DFT results

BaPtSb (space group P6̄m2) by r2SCAN meta-GGA → temperature coefficient of resistivity at 300 K 0.34 % per K, volume resistivity at 77 K 9.8 μΩ-cm, 300 K resistivity of a 8 nm line along the most conductive of the three axes 41 μΩ-cm, current-weighted electron mean free path at 300 K 4.3 nm, Drude scattering time τ at 300 K 6.1 fs, κ_el at 300 K from the Wiedemann–Franz relation 17 W/m-K
Cu₃GaS₄ (space group I4̄2m) by r2SCAN meta-GGA → incompressibility 88 GPa
CaRhSn2 (space group Cmcm) by r2SCAN meta-GGA → Ca 3d partial density of states at the Fermi level per eV per Ca atom 0.26, Rh 4d partial density of states at the Fermi level per eV per Rh atom 0.36, Sn 5s partial density of states at the Fermi level per eV per Sn atom 0.048, Sn 5p partial density of states at the Fermi level per eV per Sn atom 0.29
Ir(001) on Al-ended AlB2(0001) (aluminium diboride structure) by r2SCAN+rVV10 (remark: this method failed its lab check) → work of interfacial separation per unit area 6.19 J m⁻², effective work of adhesion min(W_sep, 2γ_metal) 6.19 J m⁻², contact angle 42 deg
Pd₇As₂Te (space group I4/mmm) by r2SCAN meta-GGA → free-carrier plasma energy without interband screening 4.06 eV, lowest bare plasma energy over all polarisations 1.80 eV, lowest-energy plasmon 12.51 eV, plasmonic quality factor −ε_1/ε_2 at 633 nm 0.31, percentage of solar radiation absorbed by an opaque slab 39 %, visible light transmittance of a 10 nm film 35 %
NaSbO3 (space group Fd-3m) by r2SCAN meta-GGA → average on-site force constant of Na 32 N/m, average on-site force constant of Sb 607 N/m, average on-site force constant of O 241 N/m
Nb₄O₅ (space group P4₂/nmc), Zr replacing Nb, substituted fraction x = 1/16 by SevenNet-0 (machine-learned potential) → energy of substitution -1.74 eV
LaRhSn (space group P-62m), (11-21) surface by RPBE → RPBE adsorption energy of H -0.29 eV, *CO adsorption energy ΔE from RPBE -1.429 eV, ΔE_H* − ΔE_CO* from RPBE 1.14 eV
CuMnF₆ (space group P1̄) by r2SCAN+U → avg. Bader charge (Cu) 1.54 e, avg. Bader charge (Mn) 2.29 e, avg. Bader charge (F) -0.64 e
cubic perovskite rubidium cobalt fluoride by rVV10 (remark: without LO-TO splitting) → highest phonon wavenumber at q = 0 (without LO–TO splitting) 374 1/cm [lab value: highest zone-centre phonon = 372.6 cm⁻¹ (infrared reflectivity fit)]
PbBrCl₅ (space group C2/c) by r2SCAN+rVV10 → V_zz(Pb) 1.33 ×10²¹ V/m², asymmetry parameter of the electric field gradient at Pb 0.93, V_zz(Br) 126 ×10²¹ V/m², asymmetry parameter of the electric field gradient at Br 0.03, magnitude of the Br quadrupole coupling constant 940 MHz, highest NQR transition frequency for Br 470 MHz
Ac₆WO₁₂ (space group R3̄) by r2SCAN + spin-orbit coupling → electronic band gap at the r2SCAN+SOC level 3.30 eV
Sc₅IrZn₄ (space group P4/mmm) by r2SCAN meta-GGA (remark: metallic, and in good metals electrons carry most of the heat) → B/G 2.77, longitudinal wave velocity 4.75 km/s, transverse wave speed c_T 2.34 km/s, average speed of sound 2.63 km/s, θ_D 299 K, minimum lattice thermal conductivity 0.76 W/m-K
Y₅Cu₂Al (space group I4/mcm) by r2SCAN meta-GGA → D(E_F) 1.16 per eV per atom
MnAlF5 (space group Cmcm) by r2SCAN+U and HSE06 → frequency ω of the strongest infrared-active mode 619 1/cm, integrated molar absorption coefficient of the strongest IR band 458 km/mol, infrared intensity sum 2268 km/mol, wavenumber of the highest-lying longitudinal polar phonon 759 1/cm
Rb₂TeAt₆ (space group I4/m) by HSE06 hybrid DFT → computed electronic band gap 1.63 eV
Hf₃WN₆ (space group Ia3̄) by r2SCAN meta-GGA → incompressibility 249 GPa
Cr₂Ge (space group Cmcm) by r2SCAN meta-GGA → magnetic moment 0.00 μB/atom
Hf₂Ni₁₂Si₇ (space group P3̄) by r2SCAN meta-GGA → computed E_g^SOC 0.00 eV
(101̄2)-oriented Ca₆MnN₅ surface (space group P6₃/mcm), Ca-terminated, with N beneath by r2SCAN meta-GGA → Δz of surface Ca (positive away from the slab center) -0.07 Å
TiCuB (space group Cmcm), -1.5% biaxial strain in the (001) plane by r2SCAN meta-GGA → mean atomic volume 10.6 A^3/atom
Hf₅Si₃(101̄0)/MgPd(110) by r2SCAN+rVV10 → interface separation energy 3.26 J m⁻², shortest film–substrate distance 2.72 Å, work function of Hf₅Si₃ minus that of MgPd -0.262 eV
LaAu₂Ga₂ (space group I4/mmm) by GGA-PBEsol → enthalpy of formation -0.69 eV/atom
ZrTi₃Pd₂ (space group Amm2) by HSE06 hybrid DFT → N(E) within ~0.4 eV of E_F 0.545 states/eV per atom, modulus of rigidity (Hill average) 55.06 GPa, Young's modulus (Voigt–Reuss–Hill average) 146.6 GPa, highest phonon frequency at q = 0 for the cell used in the calculation 302.7 1/cm, mixing enthalpy with respect to I4/mmm Zr₂Pd and I4/mmm Ti₂Pd 32.60 meV atom⁻¹, isotropic Poisson ratio (VRH) 0.332
MgPtSn (space group F-43m) by r2SCAN meta-GGA → N(E) within ~0.2 eV of E_F 0.411 states/eV per atom, ⟨v_F⟩ 10.03 10⁵ m/s
KNaIrF₆ (space group P312) by r2SCAN meta-GGA → μ_0M 0.076 T
Ba₅Rh₂O₉ (space group P321) by r2SCAN meta-GGA → mean atomic volume 16.4 A^3/atom
WNi₆Al (space group P4/mmm) by r2SCAN meta-GGA (remark: metallic, and in good metals electrons carry most of the heat) → B/G 2.23, longitudinal wave velocity 5.98 km/s, transverse wave speed c_T 3.17 km/s, average speed of sound 3.54 km/s, θ_D 470 K, minimum lattice thermal conductivity 1.4 W/m-K
InV7O18 (space group P1), temperature: 300 by HSE06 hybrid DFT (remark: without scattering by spins) → BTE-calculated κ_latt in the direction of easiest heat flow at 300 K (DFT-HSE06) 1.08 W/m-K, BTE-calculated a-axis lattice thermal conductivity κ_L at T = 300 K at the HSE06 level 0.84 W/m-K, BTE-calculated LTC along the b axis at 300 K using HSE06 0.90 W/m-K, c-axis lattice thermal conductivity at 300 K from the Boltzmann transport equation with HSE06 0.91 W/m-K
Cs₂NaTlF₆ (space group Fm3̄m) by r2SCAN + spin-orbit coupling → magnitude of the valence-band spin splitting 0.00 meV, spin-splitting coefficient α_VB 0.00 eV Å, conduction-electron spin splitting 0.00 meV, conduction band spin splitting parameter α_c 0.00 eV Å
(201)-oriented Dy₂InGe₂ surface (space group P4/mbm) by r2SCAN meta-GGA → work function Φ 3.89 eV
YScPd (space group P31m), neutral Pd vacancy (9-fold site), supercell size: 27 atoms by HSE06 hybrid DFT → N(E) within ~0.4 eV of E_F 0.871 states/eV per atom